Computed values

1L WSSe (Se side down) contacted by In(001) | r2SCAN+rVV10 | unrelaxed separation energy per unit area: 0.368 J m⁻² | interfacial spacing: 3.371 Å | contact work function: 4.063 eV | vacuum-level shift ΔE_vac upon sheet adsorption: 0.775 eV
HfSiO4 (I41/amd), N on O's site next to P on Si's site | HSE06 (remark: N_O–P_Si(+5) may not be converged) | trap level E_t − E_v (5+/2+): 0.82 eV | trap depth E_c − E_t (5+/2+): 6.42 eV
S4SnTa(01-13) surface (P3m1, trigonal) | r²SCAN | surface formation energy: 0.32 J m⁻²
CO2 (C2) | N12 | average high-frequency dielectric constant: 2.783 | direction-averaged n(0): 1.668; vs lab value: CO2 (solid, Pa-3): refractive index = 1.41 (at 589 nm)
HKSe3 (P-1, triclinic) | r2SCAN+rVV10 | formation energy per atom: -0.44 eV/atom
Au3Pt (C2/m, monoclinic) | HSE06 | volume: 16.9 Å³ per atom
LaZn2GeC (Cmcm) | LDA | DOS within ~0.2 eV of E_F: 0.419 states/eV per atom
Sr4MgGa (C2/c) | r²SCAN | crystallographic density D_x: 2.93 g/cm3
CdP2Si chalcopyrite, +1.5% uniaxial strain along [100], other dimensions held | N12 | lowest zone-centre optic mode frequency (negative when imaginary): 72.03 1/cm
CuS (P6_3mc, hexagonal) | r²SCAN | volume: 17.2 Å³ per atom; vs lab value: CuS (P63/mmc): volume = 16.96 Å³/atom (295 K, diffraction)
As2BK3(110) surface (C2/c, monoclinic), top layer KAs, then K, from the bulk band edges | r2SCAN+rVV10 | surface ionization potential (IP): 3.17 eV
AsBi2Y3 (I4/mmm, tetragonal) | r2SCAN+rVV10 | CIELAB lightness: 69 | CIELAB a* (+ red, − green): 0.00 | CIELAB b* (+ yellow, − blue): 1 | chroma (C*_ab): 1
zircon-type O4SiZr, Cr(Si), 1 in 8 | PBEsol | net magnetic moment of the simulation cell (spin only): 2 μB | maximum local spin moment: 1.472 μB
NdOsSi3 (I4mm, tetragonal) | r²SCAN | formation energy per atom: -0.65 eV/atom
O7SnSrTa2 (I-4m2, tetragonal) | r²SCAN | electric field gradient V_zz at Ta: -6.91 ×10²¹ V/m² | asymmetry parameter η of the Ta EFG tensor: 0.43 | absolute value of the nuclear quadrupole coupling constant of tantalum: 530 MHz | highest NQR transition frequency for Ta: 111 MHz
K2LiMnO4 (C2/m, monoclinic) | r2SCAN+U | mass-specific isochoric heat capacity at 298 K: 0.774 J g⁻¹ K⁻¹
TaPd8 (I4/mmm) | mBEEF | DOS within ~0.2 eV of E_F: 0.755 states/eV per atom
Co9HfY2 (R-3m, rhombohedral) | r²SCAN | electronic density of states at the Fermi level N(E_F): 1.13 per eV per atom
Li2O2 (C2/m, monoclinic), holes | r2SCAN + spin-orbit coupling | Seebeck coefficient at 300 K and a carrier concentration of 1e+18 cm⁻³: 674 μV K⁻¹ | Seebeck coefficient at 300 K and a carrier concentration of 1e+19 cm⁻³: 476 μV K⁻¹ | Seebeck coefficient at 300 K and a carrier concentration of 1e+20 cm⁻³: 281 μV K⁻¹ | Seebeck coefficient at 300 K and a carrier concentration of 1e+21 cm⁻³: 115 μV K⁻¹
SnTa (P2_13, cubic) | r²SCAN | bulk modulus B_0: 155 GPa
trigonal AlPO4(0001) deposited on tetragonal Ca3BN3(110) | r2SCAN+rVV10 | work of separation per unit area: 2.38 J m⁻² | minimum distance across the interface d_min: 1.78 Å | interface dipole potential step ΔV: 2.23 eV
C10H10Br6N2O2U (P-1) | r2SCAN+rVV10 | electric field gradient V_zz at O: 0.24 ×10²¹ V/m² | asymmetry parameter η of the O EFG tensor: 0.04 | absolute value of the nuclear quadrupole coupling constant of oxygen: 0.146 MHz | highest NQR transition frequency for O: 0.044 MHz
C22H34Co2N2O20 (P-1, triclinic) | r2SCAN+rVV10 | ratio of bulk modulus to shear modulus: 2.43 | longitudinal sound velocity: 5.01 km/s | S-wave velocity V_S: 2.59 km/s | average sound speed v_avg: 2.89 km/s | θ_D: 420 K | minimum lattice thermal conductivity κ_min: 1.3 W/mK
AlSb2Sc6 (P-62m, hexagonal) | r²SCAN | formation energy per atom: -0.70 eV/atom